First-principles data

Task: estimate the PET-OMAD-S (machine-learned potential) result for rhombohedral barium metatitanate (BaTiO3) (at 15 GPa).
Answer: lowest optical phonon frequency at Γ (imaginary shown as negative) 135.7 cm-1, linear CTE α_avg (300 K) 9.742 ×10⁻⁶ K⁻¹, linear thermal expansion coefficient perpendicular to the c axis at 300 K 9.847 ×10⁻⁶ K⁻¹, CTE ∥ c at 300 K 9.531 ×10⁻⁶ K⁻¹, Grüneisen parameter at 300 K 2.450 and C_p(300 K) 100.75 J/(mol K)
Experimentally, BaTiO3 (P4mm) has a linear thermal expansion coefficient of 9.6 10⁻⁶/K (unstrained bulk). Experimentally, BaTiO3 (P4mm) at ambient pressure has a linear thermal expansion coefficient of 6.2 10⁻⁶/K (single crystal, along c, 277 to 293 K). Experimentally, BaTiO3 (tetragonal perovskite, P4mm) at ambient pressure has a Grüneisen parameter of 1 (293 K). Experimentally, BaTiO3 (tetragonal, P4mm) at ambient pressure has a linear thermal expansion coefficient of 15.7 10⁻⁶/K (single crystal, in the basal plane, 293 K) and a heat capacity of 102 J/(mol K).

Q: What does PET-OMAD-S (machine-learned potential) give for RuW3 [Pm-3n, #223]?
A: The lowest optical phonon frequency at Γ (imaginary shown as negative) is 80.23 cm-1, the linear CTE α_avg (300 K) is 6.554 ×10⁻⁶ K⁻¹, the Grüneisen parameter at 300 K is 2.210, the C_p(300 K) is 97.08 J/(mol K) and the third-law entropy at 298.15 K is 150.60 J/(mol K).

Task: estimate the r2SCAN result for Ca2CdO3 [P-3m1].
Answer: lowest optical phonon frequency at Γ (imaginary shown as negative) 111.8 cm-1, linear CTE α_avg (300 K) 11.07 ×10⁻⁶ K⁻¹, linear thermal expansion coefficient perpendicular to the c axis at 300 K 10.44 ×10⁻⁶ K⁻¹, CTE ∥ c at 300 K 12.32 ×10⁻⁶ K⁻¹, Grüneisen parameter at 300 K 1.617 and C_p(300 K) 129.42 J/(mol K)

Q: What does r2SCAN give for Al4C2SSe [I-4]?
A: The lowest optical phonon frequency at Γ (imaginary shown as negative) is 174.4 cm-1, the linear CTE α_avg (300 K) is 4.814 ×10⁻⁶ K⁻¹, the Grüneisen parameter at 300 K is 0.858, the C_p(300 K) is 149.20 J/(mol K) and the third-law entropy at 298.15 K is 137.44 J/(mol K).

Task: estimate the PBEsol result for Ga2AlN3 [Imm2, #44].
Answer: lowest optical phonon frequency at Γ (imaginary shown as negative) 174.3 cm-1, linear CTE α_avg (300 K) 3.573 ×10⁻⁶ K⁻¹, Grüneisen parameter at 300 K 0.815, C_p(300 K) 101.82 J/(mol K) and third-law entropy at 298.15 K 86.52 J/(mol K)

Q: What does PET-OMAD-S (machine-learned potential) give for alpha-anhydrous magnesium sulfate (MgSO4) (at 7.5 GPa)?
A: The lowest optical phonon frequency at Γ (imaginary shown as negative) is 150.4 cm-1, the linear CTE α_avg (300 K) is 6.083 ×10⁻⁶ K⁻¹, the Grüneisen parameter at 300 K is 0.739, the C_p(300 K) is 93.54 J/(mol K) and the third-law entropy at 298.15 K is 81.48 J/(mol K).
Experiment gives MgSO4 (Cmcm) at ambient pressure a linear thermal expansion coefficient of 12.5 10⁻⁶/K (300 K, neutron powder diffraction). Experiment gives MgSO4 (Pnma) at ambient pressure a standard entropy of 91.62 J/(mol K) (298.15 K, critical compilation of calorimetric data). Experiment gives MgSO4 (phase not stated) at ambient pressure a heat capacity of 96.5 J/(mol K) (298 K).

Task: estimate the PET-OMAD-S (machine-learned potential) result for CuAl3As2Se2 [P-4m2].
Answer: lowest optical phonon frequency at Γ (imaginary shown as negative) 59.30 cm-1, linear CTE α_avg (300 K) 6.098 ×10⁻⁶ K⁻¹, Grüneisen parameter at 300 K 0.737, C_p(300 K) 181.44 J/(mol K) and third-law entropy at 298.15 K 248.96 J/(mol K)

Task: estimate the PET-OMAD-S (machine-learned potential) result for hexagonal germanium(IV) oxide (GeO2).
Answer: lowest optical phonon frequency at Γ (imaginary shown as negative) 114.7 cm-1, linear CTE α_avg (300 K) 9.544 ×10⁻⁶ K⁻¹, linear thermal expansion coefficient perpendicular to the c axis at 300 K 11.95 ×10⁻⁶ K⁻¹, CTE ∥ c at 300 K 4.732 ×10⁻⁶ K⁻¹, Grüneisen parameter at 300 K 0.455 and C_p(300 K) 53.76 J/(mol K)
Experimentally, GeO2 (P3221) has a heat capacity of 52.1 J/(mol K) (hexagonal). Experimentally, GeO2 (amorphous) has a linear thermal expansion coefficient of 7.7 10⁻⁶/K (mean coefficient) and a Grüneisen parameter of 0.2 (293 K). Experimentally, GeO2 (phase not stated) has a linear thermal expansion coefficient of 6 10⁻⁶/K (in the basal plane, 300 K). Experimentally, GeO2 (rutile, P42/mnm) has a linear thermal expansion coefficient of 1.7 10⁻⁶/K (along c, 298 K).

Task: estimate the PBEsol result for In5P2As2Sb [I-4m2, #119].
Answer: lowest optical phonon frequency at Γ (imaginary shown as negative) 31.93 cm-1, linear CTE α_avg (300 K) 3.693 ×10⁻⁶ K⁻¹, Grüneisen parameter at 300 K 0.453, C_p(300 K) 234.9 J/(mol K) and third-law entropy at 298.15 K 384.2 J/(mol K)

Q: What does PBEsol give for InGaAg2S4 [I-4, #82]?
A: The lowest optical phonon frequency at Γ (imaginary shown as negative) is 32.32 cm-1, the linear CTE α_avg (300 K) is 4.282 ×10⁻⁶ K⁻¹, the Grüneisen parameter at 300 K is 0.509, the C_p(300 K) is 183.76 J/(mol K) and the third-law entropy at 298.15 K is 284.88 J/(mol K).

Q: What does PBEsol give for CuBS2 [P21, #4]?
A: The lowest optical phonon frequency at Γ (imaginary shown as negative) is 97.83 cm-1, the linear CTE α_avg (300 K) is 13.27 ×10⁻⁶ K⁻¹, the Grüneisen parameter at 300 K is 1.306, the C_p(300 K) is 80.28 J/(mol K) and the third-law entropy at 298.15 K is 91.96 J/(mol K).

Q: What does PET-OMAD-S (machine-learned potential) give for indium orthoarsenate (InAsO4) [I41/a, #88]?
A: The lowest optical phonon frequency at Γ (imaginary shown as negative) is 116.9 cm-1, the linear CTE α_avg (300 K) is 8.925 ×10⁻⁶ K⁻¹, the Grüneisen parameter at 300 K is 1.371, the C_p(300 K) is 112.56 J/(mol K) and the third-law entropy at 298.15 K is 112.26 J/(mol K).
In experiments on InAsO4 (phase not stated), the heat capacity is 119.32 J/(mol K) (298 K).

Task: estimate the PET-OMAD-S (machine-learned potential) result for molybdenum monoarsenide (MoAs) [P-6m2, #187].
Answer: lowest optical phonon frequency at Γ (imaginary shown as negative) 276.2 cm-1, linear CTE α_avg (300 K) 7.531 ×10⁻⁶ K⁻¹, linear thermal expansion coefficient perpendicular to the c axis at 300 K 8.283 ×10⁻⁶ K⁻¹, CTE ∥ c at 300 K 6.029 ×10⁻⁶ K⁻¹, Grüneisen parameter at 300 K 1.668 and C_p(300 K) 46.28 J/(mol K)

Q: What does PET-OMAD-S (machine-learned potential) give for Al3GaSb4 [Pm, #6]?
A: The lowest optical phonon frequency at Γ (imaginary shown as negative) is 42.02 cm-1, the linear CTE α_avg (300 K) is 4.117 ×10⁻⁶ K⁻¹, the Grüneisen parameter at 300 K is 0.472, the C_p(300 K) is 184.88 J/(mol K) and the third-law entropy at 298.15 K is 278.08 J/(mol K).

Task: estimate the r2SCAN result for WNi2 [P6/mmm].
Answer: lowest optical phonon frequency at Γ (imaginary shown as negative) 91.13 cm-1, linear CTE α_avg (300 K) 7.911 ×10⁻⁶ K⁻¹, linear thermal expansion coefficient perpendicular to the c axis at 300 K 8.317 ×10⁻⁶ K⁻¹, CTE ∥ c at 300 K 7.101 ×10⁻⁶ K⁻¹, Grüneisen parameter at 300 K 2.024 and C_p(300 K) 71.55 J/(mol K)

Task: estimate the PBEsol result for ZrTiB4 [P6/mmm, #191].
Answer: lowest optical phonon frequency at Γ (imaginary shown as negative) 255.4 cm-1, linear CTE α_avg (300 K) 4.674 ×10⁻⁶ K⁻¹, linear thermal expansion coefficient perpendicular to the c axis at 300 K 3.843 ×10⁻⁶ K⁻¹, CTE ∥ c at 300 K 6.336 ×10⁻⁶ K⁻¹, Grüneisen parameter at 300 K 1.302 and C_p(300 K) 92.22 J/(mol K)

Q: What does r2SCAN give for IrMo [P4/mmm, #123]?
A: The lowest optical phonon frequency at Γ (imaginary shown as negative) is 138.0 cm-1, the linear CTE α_avg (300 K) is 6.686 ×10⁻⁶ K⁻¹, the linear thermal expansion coefficient perpendicular to the c axis at 300 K is 5.990 ×10⁻⁶ K⁻¹, the CTE ∥ c at 300 K is 8.078 ×10⁻⁶ K⁻¹, the Grüneisen parameter at 300 K is 2.483 and the C_p(300 K) is 48.92 J/(mol K).

Task: estimate the PBEsol result for Ge3TiO8 [P2/m].
Answer: lowest optical phonon frequency at Γ (imaginary shown as negative) 102.6 cm-1, linear CTE α_avg (300 K) 6.431 ×10⁻⁶ K⁻¹, Grüneisen parameter at 300 K 1.407, C_p(300 K) 214.9 J/(mol K) and third-law entropy at 298.15 K 183.4 J/(mol K)

Q: What does r2SCAN give for GeSi3O8 [Pmmm, #47]?
A: The lowest optical phonon frequency at Γ (imaginary shown as negative) is 202.6 cm-1, the linear CTE α_avg (300 K) is 4.186 ×10⁻⁶ K⁻¹, the Grüneisen parameter at 300 K is 1.233, the C_p(300 K) is 175.4 J/(mol K) and the third-law entropy at 298.15 K is 112.10 J/(mol K).

Task: estimate the PBEsol result for Pb3SeTe2 [P-3m1, #164].
Answer: lowest optical phonon frequency at Γ (imaginary shown as negative) 45.01 cm-1, linear CTE α_avg (300 K) 18.68 ×10⁻⁶ K⁻¹, linear thermal expansion coefficient perpendicular to the c axis at 300 K 19.18 ×10⁻⁶ K⁻¹, CTE ∥ c at 300 K 17.67 ×10⁻⁶ K⁻¹, Grüneisen parameter at 300 K 2.061 and C_p(300 K) 153.00 J/(mol K)

Task: estimate the PET-OMAD-S (machine-learned potential) result for Zn3V [Pm-3m, #221].
Answer: lowest optical phonon frequency at Γ (imaginary shown as negative) 155.8 cm-1, linear CTE α_avg (300 K) 11.05 ×10⁻⁶ K⁻¹, Grüneisen parameter at 300 K 1.500, C_p(300 K) 94.84 J/(mol K) and third-law entropy at 298.15 K 123.64 J/(mol K)

Q: What does r2SCAN give for yttrium hypocarbide electride (Y2C) [R-3m, #166]?
A: The lowest optical phonon frequency at Γ (imaginary shown as negative) is 129.0 cm-1, the linear CTE α_avg (300 K) is 6.894 ×10⁻⁶ K⁻¹, the Grüneisen parameter at 300 K is 0.831, the C_p(300 K) is 68.22 J/(mol K) and the third-law entropy at 298.15 K is 84.60 J/(mol K).

Q: What does PBEsol give for Pt3Ru [Pmmm, #47]?
A: The lowest optical phonon frequency at Γ (imaginary shown as negative) is 95.00 cm-1, the linear CTE α_avg (300 K) is 7.733 ×10⁻⁶ K⁻¹, the Grüneisen parameter at 300 K is 2.497, the C_p(300 K) is 101.12 J/(mol K) and the third-law entropy at 298.15 K is 148.24 J/(mol K).

Q: What does PBEsol give for ST12 germanium (Ge)?
A: The lowest optical phonon frequency at Γ (imaginary shown as negative) is 49.99 cm-1, the linear CTE α_avg (300 K) is 6.498 ×10⁻⁶ K⁻¹, the Grüneisen parameter at 300 K is 0.591, the C_p(300 K) is 23.50 J/(mol K) and the third-law entropy at 298.15 K is 34.86 J/(mol K).
As measured, Ge (Fd-3m) has a Grüneisen parameter of 0.72 (at normal volume (V/V0 = 1)). As measured, Ge (cubic, Fd-3m) has a linear thermal expansion coefficient of 6.1 10⁻⁶/K. As measured, Ge (diamond cubic, Fd-3m) has a standard entropy of 7.432 cal/(mol K) (298.15 K). As measured, Ge (diamond, Fd-3m) has a heat capacity of 22.5 J/(mol K) (273 to 373 K).

Task: estimate the r2SCAN result for In3Al3P4As2 [P3m1, #156].
Answer: lowest optical phonon frequency at Γ (imaginary shown as negative) 37.68 cm-1, linear CTE α_avg (300 K) 3.117 ×10⁻⁶ K⁻¹, Grüneisen parameter at 300 K 0.452, C_p(300 K) 265.2 J/(mol K) and third-law entropy at 298.15 K 353.9 J/(mol K)

Q: What does PET-OMAD-S (machine-learned potential) give for BaAs2Bi [C2/m, #12]?
A: The lowest optical phonon frequency at Γ (imaginary shown as negative) is 26.10 cm-1, the linear CTE α_avg (300 K) is 14.32 ×10⁻⁶ K⁻¹, the Grüneisen parameter at 300 K is 0.937, the C_p(300 K) is 98.44 J/(mol K) and the third-law entropy at 298.15 K is 192.20 J/(mol K).

Task: estimate the PBEsol result for In2AsSb [R-3m].
Answer: lowest optical phonon frequency at Γ (imaginary shown as negative) 78.16 cm-1, linear CTE α_avg (300 K) 17.99 ×10⁻⁶ K⁻¹, Grüneisen parameter at 300 K 2.053, C_p(300 K) 102.56 J/(mol K) and third-law entropy at 298.15 K 190.84 J/(mol K)

Task: estimate the PBEsol result for AuCaAs [P63mc, #186].
Answer: lowest optical phonon frequency at Γ (imaginary shown as negative) 50.38 cm-1, linear CTE α_avg (300 K) 17.73 ×10⁻⁶ K⁻¹, linear thermal expansion coefficient perpendicular to the c axis at 300 K 11.76 ×10⁻⁶ K⁻¹, CTE ∥ c at 300 K 29.68 ×10⁻⁶ K⁻¹, Grüneisen parameter at 300 K 1.567 and C_p(300 K) 73.95 J/(mol K)

Q: What does r2SCAN give for AlGaSb2 [P-4m2, #115]?
A: The lowest optical phonon frequency at Γ (imaginary shown as negative) is 64.35 cm-1, the linear CTE α_avg (300 K) is 5.653 ×10⁻⁶ K⁻¹, the linear thermal expansion coefficient perpendicular to the c axis at 300 K is 5.619 ×10⁻⁶ K⁻¹, the CTE ∥ c at 300 K is 5.720 ×10⁻⁶ K⁻¹, the Grüneisen parameter at 300 K is 0.703 and the C_p(300 K) is 93.24 J/(mol K).

Q: What does PET-OMAD-S (machine-learned potential) give for α-cadmium diphosphide (CdP2)?
A: The lowest optical phonon frequency at Γ (imaginary shown as negative) is 55.42 cm-1, the linear CTE α_avg (300 K) is 6.941 ×10⁻⁶ K⁻¹, the Grüneisen parameter at 300 K is 0.804, the C_p(300 K) is 66.18 J/(mol K) and the third-law entropy at 298.15 K is 89.16 J/(mol K).
Measurements on CdP2 (P43212) find a heat capacity of 68.19 J/(mol K) (300 K).

Task: estimate the PBEsol result for SnNiIn [F-43m, #216].
Answer: lowest optical phonon frequency at Γ (imaginary shown as negative) 141.5 cm-1, linear CTE α_avg (300 K) 14.59 ×10⁻⁶ K⁻¹, Grüneisen parameter at 300 K 1.960, C_p(300 K) 74.73 J/(mol K) and third-law entropy at 298.15 K 114.87 J/(mol K)

Task: estimate the PET-OMAD-S (machine-learned potential) result for Al5Cr [P6322, #182].
Answer: lowest optical phonon frequency at Γ (imaginary shown as negative) 146.0 cm-1, linear CTE α_avg (300 K) 12.22 ×10⁻⁶ K⁻¹, linear thermal expansion coefficient perpendicular to the c axis at 300 K 9.664 ×10⁻⁶ K⁻¹, CTE ∥ c at 300 K 17.32 ×10⁻⁶ K⁻¹, Grüneisen parameter at 300 K 1.486 and C_p(300 K) 133.86 J/(mol K)